Simulation summary

At the DFT-r2SCAN level, RuIrZnSn in F-43m, No. 216 shows an average volume per atom of 15.0 Å3/atom.
According to DFT-r2SCAN, Ba₃As₁₄ in P2₁/c, No. 14 has an average volume per atom of 29.0 Å3/atom. As measured, it has a volume of 27.58 Å³/atom (diffraction).
At the DFT-r2SCAN level, rock-salt LiF shows a D_calc of 2.71 g/cc, an energy relative to competing phases of -764 meV per atom and an E_coh of 4.40 eV per atom. When it is measured, the density is 2.64 g/cm³ (cubic, 298 K) and the cohesive energy is 854.33 kJ/mol (standard enthalpy of atomisation at 298 K).
According to DFT-PBEsol, NbIr₂Cu in P4/mmm, No. 123 has an average volume per atom of 14.2 Å3/atom.
According to DFT-r2SCAN, YSc₂NpO₈ in Cmmm, No. 65 has a valence-band separation Ev1 − Ev2 of 0.01 eV.
At the MS1 level, TiTa₃B₄ in Pmm2, No. 25 shows a D(E) averaged from about 0.2 eV below to about 0.2 eV above EF of 0.241 states/eV per atom.
At the r2SCAN with HSE06 band edges level, K_{Ba} in BaHI₃O₉ in P2₁/c, No. 14 shows a no. of unpaired electrons for defect charge +1 of 0.00, a no. of unpaired electrons for defect charge 0 of 1 and a no. of unpaired electrons for defect charge -1 of 0.00.
According to DFT-r2SCAN, Nb/V site exchange in Nb₄V₂Si₅ in Ibam, No. 72 (charge: 0) has a ΔE for site exchange of a nearby atom pair of 0.39 eV.
According to DFT-r2SCAN, AgMo₂SbO₈ in I-4, No. 82 has a nearest-neighbour bond length d(Mo–O) of 1.78 Å, a nearest-neighbour bond length d(Sb–O) of 2.40 Å and a nearest-neighbour bond length d(Ag–O) of 2.49 Å.
At the DFT-r2SCAN level, HfZrB₄ in P6/mmm, No. 191 (2 + 2 superlattice) shows a bulk modulus of 250 GPa.
According to r2SCAN+rVV10, Ca₂GeTe₃ in Immm, No. 71 has an average Bader volume of Ca of 14.6 Å^3, an average Bader volume of Ge of 21.0 Å^3 and an average Bader volume of Te of 43.9 Å^3.
At the DFT-PBEsol level, Co_{Ni} (next to 12 Ni) in CrNi₇ in Fm-3m, No. 225 (1 in 28) shows a D(E) averaged from about 0.4 eV below to about 0.4 eV above EF of 1.518 states/eV per atom, a spin polarization P close to the Fermi level of -5.75 %, a total spin moment ms of the cell of 19.76 μB and a maximum local spin moment of 1.946 μB.
According to DFT-r2SCAN, a (0001) slab of AlRhO₃ in P6₃/mmc, No. 194 (half a layer of AlO termination above O) has an occupied surface-state energy relative to the VBM of 0.30 eV and a mean in-plane tensile surface stress of 1.2 N/m.
According to DFT-r2SCAN, YCu₃(OH)₆Cl₃ in P-3m1, No. 164 has an average phonon frequency of the Y atoms of 155 cm-1, an average phonon frequency of the Cu atoms of 194 cm-1, an average phonon frequency of the O atoms of 460 cm-1, an average phonon frequency of the H atoms of 1662 cm-1 and an average phonon frequency of the Cl atoms of 129 cm-1.
According to HSE06 + SOC, holes in Ga₂SnTe in I-42d, No. 122 has a Seebeck coefficient α for a doping density of 1e+18/cm³ at 600 K of 512 μV K⁻¹, a Seebeck coefficient α for a doping density of 1e+19/cm³ at 600 K of 321 μV K⁻¹, a Seebeck coefficient α for a doping density of 1e+20/cm³ at 600 K of 151 μV K⁻¹ and a Seebeck coefficient α for a doping density of 1e+21/cm³ at 600 K of 63 μV K⁻¹.
According to r2SCAN with HSE06 band edges, N_{Se} in Cu₂HgSiSe₂S₂ in Fmm2, No. 42 (in the growth that favours it most) (remark: further charges may be stable) has a defect formation energy at mid-gap of 2.96 eV.
At the DFT-r2SCAN level, CsAgF₅ in Immm, No. 71 shows an energy above the ground-state hull of 6 meV per atom, an E_coh of 2.83 eV per atom and a D_calc of 4.46 g/cc.
At the r2SCAN+rVV10 level, the ML Bi₂Se₃/Ru(10-10) interface (remark: the sheet didn't stay whole) shows an unrelaxed work of separation W_sep of 4.235 J/m2, a height of the monolayer above the substrate surface of 1.667 Å, a contact work function of 4.876 eV and a vacuum level shift on adding the 2D layer of 0.271 eV.
At the DFT-HSE06 level, Cu₃InTe₄ in P-4m2, No. 115 (temperature: 300) (remark: without scattering by electrons; metallic, and in good metals electrons carry most of the heat; the lattice part leaves out scattering by electrons, so may be too high) shows a κL along the highest-κL direction (BTE, HSE06, 300 K) of 4.00 W m-1 K-1, a Tr(κL)/3 of the isotope-pure crystal at room temperature from the phonon Boltzmann equation with HSE06 of 3.49 W m-1 K-1, a lattice thermal conductivity κa at room temperature (Boltzmann transport, HSE06 hybrid functional) of 4.00 W m-1 K-1, a lattice thermal conductivity along the b axis at room temperature from the Boltzmann transport equation with HSE06 of 4.00 W m-1 K-1 and a lattice thermal conductivity along the c axis at room temperature (BTE, HSE06) of 2.34 W m-1 K-1.
At the PET-MAD, harmonic, on a structure that the potential relaxed and DFT didn't level, Ni₂NbSi in P6₃/mmc, No. 194 shows a lowest Γ-point optical phonon frequency from a machine-learned potential (negative if imaginary) of 133 cm-1, a highest Γ-point phonon frequency without LO-TO splitting (machine-learning potential) of 382 cm-1, a MLIP-predicted frequency of the softest cell-doubling mode (negative for an unstable mode) of 79 cm-1, a frequency of the most unstable phonon mode with a machine-learned interatomic potential (negative, or 0 if all modes are stable) of 0 cm-1, a maximum phonon frequency (machine-learning potential) of 391 cm-1 and an average phonon frequency from a machine-learning interatomic potential of 214 cm-1.
At the PET-MAD-S 1.6 (machine-learned potential) level, In₄P₃Sb in Amm2, No. 38 (+0.75% biaxial strain in the (100) plane) shows a lowest zone-centre optic mode frequency (negative when imaginary) of 39.88 cm-1.
According to DFT-r2SCAN, trigonal Li₂ZrF₆ has a √⟨u²⟩ per Cartesian component for Li at 298 K of 0.120 Å, a √⟨u²⟩ per Cartesian component for Zr at 298 K of 0.077 Å and a √⟨u²⟩ per Cartesian component for F at 298 K of 0.104 Å.
At the r2SCAN+rVV10 level, rhombohedral YOCl (at 300 K) shows a median vg (heat carriers, highest-κ direction) of 2.7 km s⁻¹ and a κ-weighted median phonon lifetime for transport along the most conductive direction of 14 ps.
At the r2SCAN+rVV10 level, CaPb4Te5 in I4/mmm shows an energy above the ground-state hull of 6 meV per atom, an E_coh of 3.48 eV per atom, a D_calc of 7.39 g/cc and a formation enthalpy with spin-orbit coupling of -0.692 eV per atom.
According to DFT-r2SCAN, La₂Pd₂SbP in P-6m2, No. 187 has a La 5d partial density of states at the Fermi level per eV per La atom of 0.55, a La 4f partial density of states at the Fermi level per eV per La atom of 0.041, a Pd 4d partial density of states at the Fermi level per eV per Pd atom of 0.063, a Sb 5s partial density of states at the Fermi level per eV per Sb atom of 0.002, a Sb 5p partial density of states at the Fermi level per eV per Sb atom of 0.082 and a P 3p partial density of states at the Fermi level per eV per P atom of 0.095.
According to rVV10, C₄H₁₂Br₄FeP in F-43m, No. 216 (remark: without LO-TO splitting) has a highest optical phonon frequency at Γ of 3045 cm-1.
According to DFT-HSE06, a neutral Sc vacancy (next to 3 Si and 3 Te) in Sc8Si3Te4Se in R-3m (32-atom cell, from the pure elements) (remark: doubtful: it includes the strain energy of another functional's geometry) has a formation energy of 3.79 eV.
According to r2SCAN+U, Sr₂Pb₂DyCu₃O₈ in P4/mmm, No. 123 has an average Bader charge of Sr of 1.62 e, an average Bader charge of Pb of 1.17 e, an average Bader charge of Dy of 2.19 e, an average Bader charge of Cu of 0.91 e and an average Bader charge of O of -1.31 e.
At the r2SCAN+U level, KRa₂Cr₂F₁₁ in I4/mmm, No. 139 shows a ΔEf of -3.50 eV per atom.
According to DFT-HSE06, Al_{Cd} in CdAlSbS in R3m, No. 160 has a charge-state transition level (0/+1) referenced to the VBM of 1.02 eV and a charge-state transition level (0/+1) under the CBM of 0.02 eV.
At the DFT-r2SCAN level, Y₃CoPd in P2₁/m, No. 11 shows a 4d orbital population per Y atom (occupied states) of 2.0, an occupied Y 4d band center relative to the Fermi level of -1.73 eV, a 3d orbital population per Co atom (occupied states) of 7.8, an occupied Co 3d band center relative to the Fermi level of -2.24 eV, a 4d orbital population per Pd atom (occupied states) of 9.3 and an occupied Pd 4d band center relative to the Fermi level of -3.54 eV.
According to DFT-PBEsol, lithium niobate-type MgTiO₃ (+2% biaxial strain in the (10-10) plane, other dimensions held) has a low-frequency dielectric constant of 23.7. As measured, unstrained MgTiO3 (R-3) has a static permittivity of 16 (ceramic, at 1 MHz).